Simulation summary

Crystal & Symmetry & System & Method & Remark & Result & observed \\
\hline
MgTi4Rh5 & P4/mmm, No. 123 & - & PBEsol & - & formation energy -0.75 eV atom⁻¹ & - \\
BaCu(CO3)F2 & Pbcm & - & r2SCAN & - & magnetization M 0.12 μB per atom & - \\
cubic ScAl3(100) on cubic Rb2O(111), lattice match 2 & - & - & r2SCAN+rVV10 & this method failed a lab check: work of separation & separation work 0.411 J/m^2 & - \\
CsCl-type RuGa & - & ε_biax = +0.75% in the (001) plane & GW (G₀W₀@PBEsol) & - & theoretical energy gap 0.00 eV & - \\
Ag2MnGeS4 & I-4, No. 82 & - & r2SCAN, with HSE06's ε∞ & - & maximum thickness-extensional electromechanical coupling k_t² 1.5 %; highest longitudinal piezoelectric g constant 105.2 mV m/N; maximum energy harvesting figure of merit e31,f²/ε 2.2 GPa; maximum thickness-shear mode (TSM) coupling k² 8.0 % & - \\
amorphous Ta2O5 & - & As on Ta's site & HSE06 & this method failed its lab check; a learned potential made the glass & SD of the (+1/0) level above EV over sites 0.21 eV; SD of the (0/-1) level above EV over sites 0.33 eV; SD of the (-1/-2) level above EV over sites 0.35 eV; SD of the (0/-2) level above EV over sites 0.26 eV & - \\
Li2PdSb & F-43m & - & WC & - & density of electronic states g(E) within roughly 0.2 eV on either side of the Fermi level 0.315 states/eV per atom; mean magnitude of the group velocity on the Fermi surface 8.012 10⁵ m/s & - \\
Mg4Sc3Si8O24 & P2, No. 3 & - & r2SCAN & - & formation energy -3.12 eV atom⁻¹ & - \\
HfZrCTe & R3m, No. 160 & - & r2SCAN & - & DOS at the Fermi level (SOC included) 0.16 per eV per atom & - \\
NiTi3V2(PO4)6 & R3, No. 146 & - & r2SCAN+U & - & CBM effective mass 13.00 m_e & - \\
Hf3Ni4Bi4 & I-42m & Sb on Bi's site, site 4e at 0 0 0.27, in the growth that favours it most & r2SCAN with HSE06 band edges & - & formation energy at the VBM for charge state 0 -0.06 eV & - \\
NaAg(CN)2 & C2/c, No. 15 & - & r2SCAN & - & mean Na on-site force constant 44 N/m; mean Ag on-site force constant 135 N/m; mean C on-site force constant 695 N/m; mean N on-site force constant 636 N/m & - \\
Ir5Pt & P4/mmm & (110) surface, 7.7 Å film & MS-PBEl & - & workfunction 5.59 eV & - \\
Ti4Ni15Al & P4/mmm, No. 123 & - & r2SCAN & - & aluminum electric field gradient (Vzz) -0.03 ×10²¹ V/m² & - \\
ordered In0.5Ga0.5P0.5As0.5 & Pmm2, No. 25 & (010) slab, 6.1 Å thick layer & r2SCAN & - & VBM depth below vacuum 5.09 eV & - \\
epsilon-In2S3 & - & - & HSE06 & - & theoretical minimum direct energy gap 1.72 eV & In2S3 (β, tetragonal, spinel type, I41/amd): smallest direct gap 2.03 eV \\
BaPdPuO6 & P-31c, No. 163 & - & r2SCAN & - & magnetization M 0.00 μB per atom & - \\
alpha-Al2O3 & R-3c, No. 167 & Va_{Al}–Ca_{Al} complex & PBE0 & Ca_Al–v_Al(+2) can rearrange into a lower defect; the host may rearrange around Ca_Al–v_Al(+2); Ca_Al–v_Al can rearrange into a lower defect; v_Al(+2) can rearrange into a lower defect; the host may rearrange around v_Al(+2); v_Al can rearrange into a lower defect & binding energy Eb for Ca_{Al}^{×} + Va_{Al}^{••} -> (Ca_{Al}–Va_{Al})^{••} (positive if bound) 1.42 eV & - \\
OsGa3 & P42/mnm & - & fully quasi-harmonic phonons in HSE06 (with r2SCAN's k-mesh correction) & - & mean linear thermal expansivity at T = 300 K from fully quasi-harmonic HSE06 phonons 5.7 ppm/K & - \\
LaCu3Au2 & P6/mmm, No. 191 & - & r2SCAN & - & density of states at the Fermi level 0.50 per eV per atom & - \\
film of B2 ErMg(100) on tetragonal Ba2OTe(001) & - & - & r2SCAN+rVV10 with HSE06 band edges & this method failed a lab check: a barrier's change between two metals on one substrate; 4f levels left out & barrier height ΦBn -0.144 eV; barrier height ΦBp 2.56 eV & - \\
Ni5Se8 & F-43m, No. 216 & - & r2SCAN & - & average Bader volume per Ni atom 11.1 Å³; average Bader volume per Se atom 23.3 Å³ & - \\
In2Ga5P7 & R3m, No. 160 & +4.5% strain applied along the [0001] axis & PBEsol & - & directionally averaged hole effective mass (harmonic mean) 0.226 m_e; energy difference ΔE with respect to the unstrained lattice 18.78 meV/atom; applied uniaxial stress (σ > 0 for tension) 6.236 GPa & - \\
C4H12ClP & P63mc & - & r2SCAN+rVV10 & - & ΔE_hull 0.0 meV/atom; cohesive energy Ec 3.86 eV atom⁻¹; density 1.13 g/cm^3 & - \\
CrMnFe & I4mm, No. 107 & - & r2SCAN & - & Cr-3d N(EF) per eV per Cr atom 0.32; Mn-3d N(EF) per eV per Mn atom 0.25; Fe-3d N(EF) per eV per Fe atom 0.48 & - \\
As2TeSe2 & P2_1/c, No. 14 & - & r2SCAN & - & formation energy -0.10 eV atom⁻¹ & - \\
MnCoGa2 & I4/mmm, No. 139 & - & r2SCAN with spin–orbit coupling & - & manganese orbital moment m_orb for S ∥ c 0.013 μB; cobalt orbital moment m_orb for S ∥ c 0.050 μB; orbital moment μL of Mn for spins parallel to the a axis 0.011 μB; orbital moment μL of Co for spins parallel to the a axis 0.063 μB & - \\
La2SeS2 & Cmc2_1, No. 36 & - & r2SCAN+rVV10 & - & mean atomic volume 25.9 Å^3/atom & - \\
Cs2ThCl6 & Fm-3m, No. 225 & - & PET-OMat-S+D3(BJ) (machine-learned potential) & - & formation energy -2.46 eV atom⁻¹ & Cs2ThCl6 (P-3m1): formation enthalpy -2128 kJ/mol (298 K, solution calorimetry in hydrochloric acid) \\
RuBiO4 & P21/c & (001) surface, 7.3 Å film & PBEsol & - & density of electronic states g(E) within roughly 0.2 eV on either side of the Fermi level 0.503 states/eV per atom & - \\
KCu4S3 & P4/mmm, No. 123 & - & PBEsol & doubtful: the average over energy may be far from the value at the Fermi level itself, and can even change the other way & density of electronic states g(E) within roughly 0.2 eV on either side of the Fermi level 0.461 states/eV per atom & - \\
rhombohedral ZnPdF6(01-12) on trigonal SiO2(10-10) & - & - & r2SCAN+rVV10 & - & shortest interatomic distance across the interface 1.60 angstrom & - \\